According to GGA-PBEsol, corundum-type Mg4Ta2O9 ((0001)-plane biaxial strain: -0.75%) has a volume of 10.7 Å³/atom. In experiments on unstrained Mg4Ta2O9 (P-3c1), the volume is 10.82 Å³/atom (diffraction).
At the r²SCAN level, neodymium oxychloride (space group #129) shows a volume of 18.6 Å³/atom. Experiment gives it a volume of 18.25 Å³/atom (diffraction).
According to r²SCAN+D3(BJ)-ATM, Au1 Ba1 O2 (space group #12) has a volume of 23.0 Å³/atom.
At the MEAM (force field) level, L12 PtCo3 shows a volume of 12.6 Å³/atom.
According to r²SCAN, Ca8 Ga1 Rh2 (space group #8) has a volume of 29.8 Å³/atom.
At the vdW-DF3-opt1 level, ordered Cs1.5Rb0.5Te (space group #115) ((001)-plane biaxial strain: -0.75%) shows a volume of 54.1 Å³/atom.
At the r²SCAN+rVV10 level, Al1 O1 P1 Zn1 (space group #1) shows a volume of 16.2 Å³/atom.
At the r²SCAN level, Sr2Ag2In (space group C2/c) shows a volume of 28.3 Å³/atom.
According to GGA-PBEsol, rhodium (space group #139) has a volume of 13.8 Å³/atom. When Rh (Fm-3m) is measured, the volume is 13.75 Å³/atom (diffraction).
According to r²SCAN+rVV10, Mg2Zn2HfSnO8 (space group C2/m) has a volume of 11.5 Å³/atom.
At the r²SCAN level, B5 Sb1 Sc3 (space group #63) shows a volume of 12.7 Å³/atom.
At the r²SCAN+U level, B2 O4 V1 (space group #9) shows a volume of 9.5 Å³/atom.
At the r²SCAN level, Na1 S2 Sc1 (space group #166) shows a volume of 20.1 Å³/atom.
According to GGA-PBEsol, ordered InSb0.5As0.5 (space group #187) (at 3 gigapascals) has a volume of 24.2 Å³/atom.
According to BLYP, thallium gallium diselenide (space group #140) has a volume of 30.7 Å³/atom. Experiment gives TlGaSe2 (I4/mcm) a volume of 26.01 Å³/atom (diffraction).
According to r²SCAN, Ca2 F8 La1 Na1 (space group #139) has a volume of 14.1 Å³/atom.
According to r²SCAN, Ca4AsS2Cl (space group I4/mmm) has a volume of 24.4 Å³/atom.
According to r²SCAN, Bi1 Ga2 S4 (space group #126) has a volume of 24.9 Å³/atom.
According to r²SCAN, Al1 Cr3 (space group #225) has a volume of 13.5 Å³/atom.
At the r²SCAN+rVV10+SOC level, Ag1 Ca1 Cu1 Si2 (space group #119) shows a volume of 17.4 Å³/atom.
According to PET-MAD-S 1.6 (machine-learned potential), ZnAlAsS (space group R3m) has a volume of 21.4 Å³/atom.
At the optB88-vdW level, Ir2 Pt1 (space group #164) shows a volume of 15.0 Å³/atom.
At the r²SCAN level, Ag2 Mn1 S4 Si1 (space group #121) (ferromagnetic alignment) shows a volume of 21.4 Å³/atom.
At the r²SCAN level, P1 Rh6 Zn5 (space group #71) shows a volume of 13.1 Å³/atom.